Simulation summary

hexagonal HfTe in P-6m2 / DFT-r2SCAN / energy above hull (E_hull) 42 meV per atom / atomization energy per atom 5.08 eV per atom / DOS at the Fermi level 0.09 per eV per atom / Sommerfeld constant without mass enhancement 0.44 mJ/(mol K²) / density 10.84 g/cm³ / DFT+SOC formation energy -0.758 eV per atom
rhombohedral AgNi2Si4 in R-3m / DFT-r2SCAN / energy above hull (E_hull) 57 meV per atom / atomization energy per atom 4.65 eV per atom / DOS at the Fermi level 0.22 per eV per atom / Sommerfeld constant without mass enhancement 3.64 mJ/(mol K²) / density 5.64 g/cm³
TaFeB3 in Cmcm / DFT-r2SCAN / energy above hull (E_hull) 37 meV per atom / atomization energy per atom 6.77 eV per atom / DOS at the Fermi level 0.29 per eV per atom / Sommerfeld constant without mass enhancement 3.40 mJ/(mol K²) / density 10.22 g/cm³ / DFT+SOC formation energy -0.523 eV per atom
V2B in I4/mcm, at 20 GPa / PBEsol+DMFT / γ 4.818 mJ/(mol K²)
alpha-MnMoO4-type VCrO4 in C2/m / r2SCAN+U / vibrational entropy at 50 K 4.2 J/(mol K) / vibrational entropy at 100 K 19.8 J/(mol K) / vibrational entropy at 200 K 60.6 J/(mol K) / vibrational entropy at 298 K 97.8 J/(mol K) / vibrational entropy at 600 K 183.0 J/(mol K) / vibrational entropy at 1000 K 254.4 J/(mol K)
monoclinic Sn2VS4Se2 in C2/m / PBEsol+DMFT / γ 36.297 mJ/(mol K²)
hexagonal AlTi2 in P63/mmc / PET-OMAD-S (machine-learned potential) / lowest Γ-point phonon frequency excluding acoustic modes (imaginary reported as negative) 98.25 cm^-1 / isotropically averaged linear thermal expansion coefficient (TEC) at 300 K 9.561 10⁻⁶/K / mode-averaged Grüneisen parameter at T = 300 K 1.313 / heat capacity at 300 K under constant pressure 68.07 J/(mol K) / entropy at 298.15 K 79.02 J/(mol K)
rhombohedral Eu2PI in R-3m / r2SCAN+rVV10 / vibrational entropy at 50 K 30.8 J/(mol K) / vibrational entropy at 100 K 75.2 J/(mol K) / vibrational entropy at 200 K 134.8 J/(mol K) / vibrational entropy at 298 K 172.4 J/(mol K) / vibrational entropy at 600 K 240.8 J/(mol K) / vibrational entropy at 1000 K 291.6 J/(mol K)
ε-NbN in P63/mmc, at 1.5 GPa / PBEsol+DMFT / γ 3.546 mJ/(mol K²); vs expt.: NbN (phase not stated) at ambient pressure: Sommerfeld coefficient 2.6 mJ/(mol K²) (low-temperature specific heat)
tetragonal Al2PtPd9 in P4/mmm / DFT-r2SCAN / energy above hull (E_hull) 43 meV per atom / atomization energy per atom 4.57 eV per atom / DOS at the Fermi level 0.81 per eV per atom / Sommerfeld constant without mass enhancement 22.9 mJ/(mol K²) / density 11.4 g/cm³ / DFT+SOC formation energy -0.426 eV per atom
cubic W2Sc in Fd-3m / DFT-r2SCAN / energy above hull (E_hull) 86 meV per atom / atomization energy per atom 6.57 eV per atom / DOS at the Fermi level 1.03 per eV per atom / Sommerfeld constant without mass enhancement 7.29 mJ/(mol K²) / density 12.42 g/cm³ / DFT+SOC formation energy 0.100 eV per atom
tetragonal Ga5Fe2Ti in I4/mmm / PBEsol+DMFT / γ 122.88 mJ/(mol K²)
Nb3AlB4 in Pmmm / DFT-r2SCAN / energy above hull (E_hull) 70 meV per atom / atomization energy per atom 6.65 eV per atom / DOS at the Fermi level 0.51 per eV per atom / Sommerfeld constant without mass enhancement 9.52 mJ/(mol K²) / density 6.59 g/cm³
tetragonal NiRhSrSb2 in P4/nmm, (100) face, 4.5 Å film / PBEsol+DMFT / γ 13.430 mJ/(mol K²)
monoclinic GaFe2C in C2/m / PBEsol+DMFT (remark: not the ground state) / γ 27.496 mJ/(mol K²)
tetragonal In2ZnMg5 in I4/mmm / DFT-r2SCAN / energy above hull (E_hull) 70 meV per atom / atomization energy per atom 1.91 eV per atom / DOS at the Fermi level 0.33 per eV per atom / Sommerfeld constant without mass enhancement 6.24 mJ/(mol K²) / density 4.04 g/cm³
hexagonal Sn3Rh6SrSb in P-6m2 / DFT-r2SCAN / energy above hull (E_hull) 0.0 meV per atom / atomization energy per atom 4.81 eV per atom / DOS at the Fermi level 0.35 per eV per atom / Sommerfeld constant without mass enhancement 9.2 mJ/(mol K²) / density 9.67 g/cm³ / DFT+SOC formation energy -0.551 eV per atom
rock-salt LaP in Fm-3m / r2SCAN+rVV10 / Cv(50 K) 14.2 J/(mol K) / Cv(100 K) 32.0 J/(mol K) / Cv(200 K) 44.0 J/(mol K) / Cv(298 K) 47.0 J/(mol K) / Cv(600 K) 49.2 J/(mol K) / Cv(1000 K) 49.6 J/(mol K); vs expt.: heat capacity 44.36 J/(mol K) (single crystal, 300 K, relaxation calorimetry)
Zn2Si2AsP3 in C2 / DFT-r2SCAN / Cv(50 K) 33.6 J/(mol K) / Cv(100 K) 82.4 J/(mol K) / Cv(200 K) 144.0 J/(mol K) / Cv(298 K) 169.6 J/(mol K) / Cv(600 K) 191.2 J/(mol K) / Cv(1000 K) 196.8 J/(mol K)
monoclinic Sc6AsP3S2 in C2/m / DFT-r2SCAN / energy above hull (E_hull) 5 meV per atom / atomization energy per atom 5.46 eV per atom / DOS at the Fermi level 0.28 per eV per atom / Sommerfeld constant without mass enhancement 7.9 mJ/(mol K²) / density 3.70 g/cm³
NiInSb in F-43m / DFT-r2SCAN / energy above hull (E_hull) 63 meV per atom / atomization energy per atom 3.39 eV per atom / DOS at the Fermi level 0.34 per eV per atom / Sommerfeld constant without mass enhancement 2.43 mJ/(mol K²) / density 8.15 g/cm³ / DFT+SOC formation energy -0.185 eV per atom
monoclinic Bi2Te2S in P21/m / r2SCAN+rVV10 / vibrational entropy at 50 K 58.0 J/(mol K) / vibrational entropy at 100 K 119.0 J/(mol K) / vibrational entropy at 200 K 196.0 J/(mol K) / vibrational entropy at 298 K 243.5 J/(mol K) / vibrational entropy at 600 K 329.5 J/(mol K) / vibrational entropy at 1000 K 393.0 J/(mol K)
tetragonal CoIrY2 in P4/mmm / PBEsol+DMFT / γ 13.056 mJ/(mol K²)
hexagonal SnV in P6/mmm / PBEsol+DMFT / γ 7.358 mJ/(mol K²)
monoclinic InBr3 in C2/m / r2SCAN+rVV10 / Cv(50 K) 48.4 J/(mol K) / Cv(100 K) 78.4 J/(mol K) / Cv(200 K) 93.2 J/(mol K) / Cv(298 K) 96.8 J/(mol K) / Cv(600 K) 99.2 J/(mol K) / Cv(1000 K) 99.6 J/(mol K); vs expt.: heat capacity 98.2 J/(mol K) (298 K)
monoclinic AlZn3Cu6 in P21/m / DFT-r2SCAN / energy above hull (E_hull) 18 meV per atom / atomization energy per atom 3.27 eV per atom / DOS at the Fermi level 0.26 per eV per atom / Sommerfeld constant without mass enhancement 6.1 mJ/(mol K²) / density 8.15 g/cm³
cubic NiIr7 in Fm-3m, +3% uniaxial strain along [110], other dimensions held / PBEsol+DMFT / γ 39.288 mJ/(mol K²)
orthorhombic AlMn2WB4 in Pmmm / PBEsol+DMFT / γ 56.304 mJ/(mol K²)
tetragonal Ru5CrSi4 in P4/mmm / DFT-r2SCAN / energy above hull (E_hull) 58 meV per atom / atomization energy per atom 5.91 eV per atom / DOS at the Fermi level 0.29 per eV per atom / Sommerfeld constant without mass enhancement 6.9 mJ/(mol K²) / density 8.84 g/cm³
orthorhombic NiLaGe2 in Cmcm / PBEsol+DMFT / γ 4.868 mJ/(mol K²)
monoclinic NbInO4 in C2/m / PET-OMAD-S (machine-learned potential) / isotropically averaged linear thermal expansion coefficient (TEC) at 300 K 2.667 10⁻⁶/K / mode-averaged Grüneisen parameter at T = 300 K 0.549 / heat capacity at 300 K under constant pressure 116.52 J/(mol K) / entropy at 298.15 K 126.90 J/(mol K)
orthorhombic PtGeTe in Pmn21 / DFT-r2SCAN / energy above hull (E_hull) 45 meV per atom / atomization energy per atom 4.40 eV per atom / DOS at the Fermi level 0.11 per eV per atom / Sommerfeld constant without mass enhancement 0.81 mJ/(mol K²) / density 10.12 g/cm³ / DFT+SOC formation energy -0.443 eV per atom